DFT results

At the r2SCAN+U level, Bi2 Fe1 O6 Sn1 in P2_1/c shows a largest spin moment within a sphere of 3.45 μB, a mean spin splitting in the top 1 eV of filled states of 0.026 eV, a mean spin splitting in the bottom 1 eV of empty states of 0.045 eV and a best other order less best altermagnet of 1.3 meV per magnetic atom.
According to r2SCAN meta-GGA, Ba3IrO6 in Fm-3m has a largest spin moment within a sphere of 1.18 μB.
According to r2SCAN+U, Cu2NiGeO4 in P2/m has a largest spin moment within a sphere of 1.67 μB.
At the r2SCAN meta-GGA level, Al2 Cr1 V5 in I4/mmm shows a largest spin moment within a sphere of 0.94 μB.
At the r2SCAN meta-GGA level, B1 Mn3 in Cmcm shows a largest spin moment within a sphere of 2.94 μB.
According to r2SCAN+U, Ni1 O4 Sb2 in P4_2/mbc has a largest spin moment within a sphere of 1.70 μB, a mean spin splitting in the top 1 eV of filled states of 0.031 eV, a mean spin splitting in the bottom 1 eV of empty states of 0.012 eV and a best other order less best altermagnet of 3.1 meV per magnetic atom.
According to r2SCAN meta-GGA, Fe7 Ga2 La3 in R-3m has a largest spin moment within a sphere of 2.79 μB.
At the r2SCAN+U level, Cl2 Fe2 Mg1 Mo2 O8 in C2/m shows a largest spin moment within a sphere of 3.40 μB.
At the r2SCAN meta-GGA level, F6 La1 Pd1 in Fm-3m shows a largest spin moment within a sphere of 0.63 μB.
According to r2SCAN+rVV10, As6 K3 Pa1 U2 in C2/m has a largest spin moment within a sphere of 1.65 μB.
According to r2SCAN meta-GGA, UCm2N4 in Pbam has a largest spin moment within a sphere of 6.34 μB and a best other order less best altermagnet of -4.2 meV per magnetic atom.
According to r2SCAN+U, Ba1 Co2 F8 Zn1 in P-1 has a largest spin moment within a sphere of 2.58 μB.
According to r2SCAN+rVV10, AgSb2F12 (silver(II) hexafluoroantimonate) in P-1 has a largest spin moment within a sphere of 0.62 μB.
According to r2SCAN+rVV10, Pa1 Te3 Tl2 in C2/m has a largest spin moment within a sphere of 1.08 μB.
At the r2SCAN+U level, La2NiRhO6 in P21/c shows a largest spin moment within a sphere of 1.65 μB and a best other order less best altermagnet of -3.7 meV per magnetic atom.
At the r2SCAN+U level, LiSrFeF6 in P21/c shows a largest spin moment within a sphere of 4.06 μB and a best other order less best altermagnet of -0.3 meV per magnetic atom.
According to r2SCAN+U+rVV10, Cl9 Na1 Rb3 V2 in C2/m has a largest spin moment within a sphere of 2.10 μB.
At the r2SCAN meta-GGA level, HfMn6Si6 in P6/mmm shows a largest spin moment within a sphere of 2.19 μB.
At the r2SCAN meta-GGA level, perovskite CaTcO3 shows a largest spin moment within a sphere of 1.53 μB, a mean spin splitting in the top 1 eV of filled states of 0.023 eV, a mean spin splitting in the bottom 1 eV of empty states of 0.009 eV and a best other order less best altermagnet of 26 meV per magnetic atom.
At the r2SCAN meta-GGA level, Fe1 Sc2 in I4/mmm shows a largest spin moment within a sphere of 0.37 μB.
At the r2SCAN+U level, FeSeO4 (iron(II) selenate) in Pnma shows a largest spin moment within a sphere of 3.43 μB, a mean spin splitting in the top 1 eV of filled states of 0.004 eV, a mean spin splitting in the bottom 1 eV of empty states of 0.045 eV and a best other order less best altermagnet of 2.0 meV per magnetic atom.
At the r2SCAN+U level, LiFeGe2O6 in C2/c shows a largest spin moment within a sphere of 3.94 μB. Experimentally, LiFeGe2O6 (P21/c) has an ordered moment of 4.48 μB (for Fe, at 1.5 K, by neutron diffraction).
At the r2SCAN meta-GGA level, Ca3 Eu1 O12 Ti4 in Pm shows a largest spin moment within a sphere of 6.45 μB.
At the r2SCAN meta-GGA level, C3 Mn2 Ti2 in C2/m shows a largest spin moment within a sphere of 2.49 μB.